First-principles data

At the r²SCAN level, Nb$_{2}$CoIr$_{5}$ (No. 38) shows a mean Bader charge (Nb) of 1.59 e, a mean Bader charge (Co) of 0.17 e and a mean Bader charge (Ir) of -0.67 e.
According to r²SCAN, Zr$_{3}$CoRh$_{2}$ (No. 65) has a mean Bader charge (Zr) of 1.49 e, a mean Bader charge (Co) of -1.12 e and a mean Bader charge (Rh) of -1.68 e.
At the optB88-vdW level, a neutral Te vacancy (site 1 of 2) in SrGa2Te4 (Cccm) (28-atom cell) shows a calculated widest gap near the Fermi level of 0.653 eV and a calculated gap between filled and empty levels of 0.653 eV. Measurements on undoped SrGa2Te4 (I4/mcm) find a band gap of 0.93 eV (powder, 295 K, diffuse reflectance).
At the r²SCAN level, TiV$_{5}$Mn$_{4}$ (No. 123) shows a log moment slope with log volume of 2.23 and a hydrostatic bulk modulus of 81.9 GPa.
At the r2SCAN+rVV10 shifted to the HSE06 gap level, antimony oxysulfide (No. 12) shows a refractive index at long wavelengths of 2.96, an electronic permittivity of 8.75, a refractive index at 589 nm of 3.36, a birefringence at long wavelengths of 0.342, a birefringence at 589 nm of 0.446 and an onset of direct absorption at 1 per μm of 1.96 eV. Experiment gives it a refractive index of 2.74 (kermesite, at 589 nm, middle principal value).
According to HSE06, LaAgSe$_{2}$ (No. 14) has an electronic permittivity of 8.05, a refractive index of 2.84, a birefringence of 0.127, a reflectance below the gap of 0.229 and an electronic polarisability of 16.7 Å³ per formula unit.
At the LDA level, β-RbCuC$_{2}$ (remark: without LO-TO splitting) shows a top optical phonon of 1997 cm-1. In the lab, RbCuC2 (P42/mmc) shows a highest zone-centre phonon of 1949 cm⁻¹ (powder, FT-Raman).
At the r2SCAN with spin–orbit coupling level, holes in the valence band of ilmenite-type cadmium metagermanate shows a Seebeck coefficient at 300 K (doping 1e+18 per cm³) of 807 μV/K, a Seebeck coefficient at 300 K (doping 1e+19 per cm³) of 608 μV/K, a Seebeck coefficient at 300 K (doping 1e+20 per cm³) of 411 μV/K and a Seebeck coefficient at 300 K (doping 1e+21 per cm³) of 220 μV/K.
At the r²SCAN level, La$_{2}$W$_{2}$C$_{3}$ (No. 14) shows an electrons per atom (filled shells, La 5d) of 2.1, an electrons per atom (filled shells, La 4f) of 0.2, a band centre from the Fermi level (filled shells, La 4f) of -1.98 eV, an electrons per atom (filled shells, W 5d) of 4.7, a band centre from the Fermi level (filled shells, W 5d) of -3.53 eV and an electrons per atom (filled shells, C 2p) of 3.2.
According to r2SCAN+rVV10, Fm-3m TiN(100) on Fm-3m Li3Sb(100), fit 3 (remark: this method failed a lab check: work of separation) has a work of separation of 0.936 J/m².
At the r2SCAN+rVV10 level, Pnma PtSi(100) on P63mc AlN(10-10) (remark: this method failed a lab check: work of separation) shows a work of separation of 2.20 J/m².
According to r²SCAN, Mg$_{3}$Pt$_{2}$Cu (No. 65) has a field gradient Vzz (Cu) of 3.29 ×10²¹ V/m², a field gradient's asymmetry (Cu) of 0.08, a quadrupole coupling size (Cu) of 17.5 MHz and a highest NQR line (Cu) of 8.77 MHz.
According to r2SCAN+U, CsCaNpCl6 (P-31c) has a magnetisation of 0.14 T.
According to r²SCAN, LaScGa$_{2}$ (No. 38) has a net moment of 0.00 μB/atom.
According to r2SCAN+D3, TiTeCl$_{3}$F$_{5}$ (No. 8) has an energy of formation of -2.35 eV/atom.
At the r2SCAN+rVV10 level, Y$_{2}$CoSe$_{2}$F$_{4}$ (No. 8) shows a density of 5.54 g/cm³, an energy above competing phases of 33 meV/atom, a cohesive energy of 5.65 eV/atom and a states at Fermi level of 0.05 per eV per atom.
At the r²SCAN level, Cu3PO4 (I-42m) (remark: has imaginary modes; without LO-TO splitting) shows a top optical phonon of 972 cm-1.
According to HSE06, rubidium aluminate (No. 122) has an energy of formation of -2.65 eV/atom.
According to r²SCAN, LaNi$_{3}$Pt$_{2}$ (No. 191) has a volume of 16.2 Å³/atom.
According to r²SCAN, Ba$_{3}$CaPt$_{8}$ (No. 160) has a field gradient Vzz (Ca) of -0.11 ×10²¹ V/m², a field gradient's asymmetry (Ca) of 0.00, a quadrupole coupling size (Ca) of 0.112 MHz and a highest NQR line (Ca) of 0.024 MHz.
At the r²SCAN level, Co$_{3}$Pt$_{5}$ (No. 65) shows a rms displacement along one axis at 298 K (Co) of 0.074 Å and a rms displacement along one axis at 298 K (Pt) of 0.062 Å.
According to r²SCAN, Fe4GaAl3 (Pmmm) has a nearest neighbours (Fe–Fe) of 2.61 Å, a nearest neighbours (Ga–Al) of 2.61 Å and a nearest neighbours (Fe–Al) of 2.62 Å.
At the r²SCAN level, LiAg$_{3}$Ir$_{2}$O$_{6}$ (No. 12) (at 300 K) shows a lattice thermal conductivity of 4.1 W/(m K), an isotopically pure lattice thermal conductivity of 4.1 W/(m K), a lattice thermal conductivity in 100 nm grains of 3.2 W/(m K), a lattice thermal diffusivity of 1.5 mm²/s, an isochoric heat capacity of 2.65 MJ/(m³ K) and a heat capacity weighted anharmonic linewidth percent of frequency of 4.0.
At the PBEsol level, yttrium on the platinum site in platinum pernitride (No. 205) (1 in 8) shows a substitution energy of -1.26 eV.
At the optB88-vdW level, a two-dimensional crystal of stannic oxide (No. 164) (3 layers) shows a cleavage energy of 0.48 J/m2.
At the MS0 level, C$_{2}$As$_{2}$F$_{12}$N$_{2}$Te$_{4}$ (No. 14) (at 2 GPa) shows a mean electron mass of 1.98 m_e.
At the r2SCAN+rVV10 level, Pt$_{2}$Bi$_{3}$Te (No. 4) shows a states at Fermi level with spin-orbit coupling of 0.43 per eV per atom.
According to r²SCAN, Y4GeAsSe2 (P2/m) has an elastic constant (C44) of 63.8 GPa, an elastic constant (C55) of 63.5 GPa, an elastic constant (C66) of 52.8 GPa, an elastic constant (C15) of -17.0 GPa, an elastic constant (C25) of 16.9 GPa and an elastic constant (C35) of 0.0 GPa.
According to r2SCAN+rVV10 with HSE06 band edges, I4/mmm CaO2(001) on F-43m CdS(110) has a valence offset (film less substrate) of -0.269 eV and a conduction offset (film less substrate) of 2.73 eV.
At the r²SCAN level, the complex formed by calcium on the aluminum site and calcium on the aluminum site in sapphire (aluminium oxide) (remark: the host may rearrange around Ca_Al–Ca_Al(+1)) shows a binding energy (positive if they attract) (Ca_Al(0) + Ca_Al(+1) → Ca_Al–Ca_Al(+1)) of 0.44 eV.
At the r²SCAN level, BaGaSbO$_{5}$ (No. 15) shows a field gradient Vzz (Ba) of 21.1 ×10²¹ V/m², a field gradient's asymmetry (Ba) of 0.10, a quadrupole coupling size (Ba) of 121 MHz, a highest NQR line (Ba) of 60.4 MHz, a field gradient Vzz (Ga) of -1.92 ×10²¹ V/m² and a field gradient's asymmetry (Ga) of 0.75.
At the r²SCAN level, ZnSn$_{3}$(P$_{2}$O$_{7}$)$_{2}$ (No. 14) shows a mean Bader basin volume (Zn) of 11.5 Å³, a mean Bader basin volume (Sn) of 21.3 Å³, a mean Bader basin volume (P) of 2.8 Å³ and a mean Bader basin volume (O) of 15.4 Å³.